First-principles data

## Na3TaSe4 (I-42m)
HISS results
hole eff. mass (directional harmonic avg.): 2.904 mₑ

## Mn2Co2GeSi (Pmc21)
r2SCAN results
remark: metallic, and in good metals electrons carry most of the heat
K/G: 2.09
vl: 6.07 km s⁻¹
transverse sound velocity: 3.28 km s⁻¹
mean sound speed: 3.66 km s⁻¹
T_Debye: 470 K
minimum lattice thermal conductivity: 1.3 W/mK

## Bi1 Li1 O6 Si2 (C2/c, No. 15)
r2SCAN results
lattice thermal conductivity along the a axis at room temperature from the Boltzmann transport equation with r2SCAN: 2.02 W/mK
lattice contribution to the thermal conductivity along b at room temperature (Boltzmann transport, r2SCAN meta-GGA): 1.52 W/mK
lattice contribution to the c-axis thermal conductivity at room temperature from Boltzmann transport theory at the r2SCAN level: 3.33 W/mK
phonon mean free path at which the normalized cumulative κL reaches 0.5 (BTE with r2SCAN, T = 300 K): 4.7 nm
average lattice thermal conductivity κL at room temperature without isotope scattering (Boltzmann transport equation, r2SCAN): 2.29 W/mK
four-phonon contribution to the total scattering rate of heat-carrying phonons at room temperature (BTE, r2SCAN): 20.8 %

## TbErO2(O2) (Cm)
r2SCAN results
ΔE(VB1–VB2): 0.10 eV

## Ca1 Cu1 Sc1 Te3 (Cmcm, No. 63)
r²SCAN+rVV10 results
calculated smallest direct band-gap energy Eg,dir: 0.67 eV
bandgap calculated with spin–orbit coupling (SOC): 0.22 eV

## Ca5Co3Si4O16 (P-1)
r²SCAN+U results
energy above the hull (EAH): 0.0 meV atom⁻¹
mass density: 3.51 g/cm^3

## Ca3Mg3InGa2 (P-62m)
r2SCAN results
mean Bader basin volume V_Bader of Ca: 15.7 Å³
mean Bader basin volume V_Bader of Mg: 11.1 Å³
mean Bader basin volume V_Bader of In: 54.0 Å³
mean Bader basin volume V_Bader of Ga: 46.3 Å³

## SrMnSbF (P4/nmm)
r²SCAN shifted to the HSE06 gap results
refractive index for 589 nm light polarised normal to the c axis: 3.25
refractive index along the c axis at 589 nm: 2.99

## Cd1 Cu2 Se2 Si1 Te2 (Fmm2, No. 42)
r2SCAN results
thermal expansion contribution to the band gap temperature coefficient at room temperature: -0.06 meV/K
band gap shift due to zero-point lattice expansion: -12 meV
band gap shift at room temperature due to zero-point and thermal lattice expansion: -21 meV

## Al2 Sn1 Zr5 (Fmmm, No. 69), scandium at the zirconium position (14-fold site), 1 out of 20
HSE06 results
substitutional energy: 0.0 eV

## Bi3AsS6 (P21/m)
HSE06 results
calculated smallest direct band-gap energy Eg,dir: 1.18 eV
bandgap calculated with spin–orbit coupling (SOC): 0.96 eV
calculated minimum direct band gap with spin-orbit coupling: 1.04 eV

## NaCl-type ScSe
MS-PBEl results
mean atomic volume: 21 Å3/atom
observed: volume 20.09 Å³/atom (diffraction)

## Ga6 S1 Se5 (P3m1, No. 156), +2.4% uniaxial strain parallel to [1-100]
r²SCAN+D3(BJ) results
mean atomic volume: 24 Å3/atom

## Ba6 Hf5 S16 (I4/mmm, No. 139)
HSE06+SOC results
intrinsic S at 900 K: -511 μV/K

## cubic MgAg (100) with a cubic LaPb3 (100) overlayer
r²SCAN+rVV10 results
work of separation: 1.69 J/m^2
shortest film–substrate distance: 2.78 Å
contact potential difference Φ(LaPb3) − Φ(MgAg): -0.878 eV

## InSn3 (I-42d)
rVV10 results
calculated band gap: 0.0 eV

## Na1 Nb1 O6 Sr3(10-11) (R-3c, No. 167)
r²SCAN+rVV10 results
remark: may be polar
surface energy per unit area: 1.3 J/m^2

## Ag2 Ga3 (Fdd2, No. 43)
r2SCAN results
interband part of Im ε(ω) at a photon energy of 0.5 eV: 136
interband part of Im ε(ω) at a photon energy of 0.75 eV: 106
interband part of Im ε(ω) at a photon energy of 1 eV: 76
interband part of Im ε(ω) at a photon energy of 1.25 eV: 52
interband part of Im ε(ω) at a photon energy of 1.5 eV: 39
interband part of Im ε(ω) at a photon energy of 2 eV: 26

## Mg1 Pd2 Sr2 Zn1 (Ibam, No. 72)
r2SCAN results
zinc electric field gradient (Vzz): -0.71 ×10²¹ V/m²
quadrupole asymmetry parameter for zinc: 0.19
magnitude of e²qQ/h at the Zn site: 2.09 MHz
highest pure quadrupole resonance frequency of zinc: 0.623 MHz

## Al1 Ge1 Pt2(110) (Pmc21, No. 26), slab: large
RPBE results
E_ads(O) from RPBE: 0.44 eV
CO adsorption energy (RPBE): -0.61 eV
RPBE adsorption energy of O relative to that of CO: 1.05 eV

## Ge3 P5(101) (Cm, No. 8)
r2SCAN results
remark: may be polar
surface energy per unit area: 0.2 J/m^2

## As1 K2 Sb1 Zn2 (P-6m2, No. 187)
PET-OMat-S (machine-learned potential) results
bulk modulus: 27 GPa

## CsK2CeF6 (R3)
r²SCAN+U results
total magnetic moment per atom: 0.1 μB/atom

## Fe8 Mo3 Sc1 (P3m1, No. 156)
r2SCAN results
on-site magnetic moment m_Sc: -0.39 μB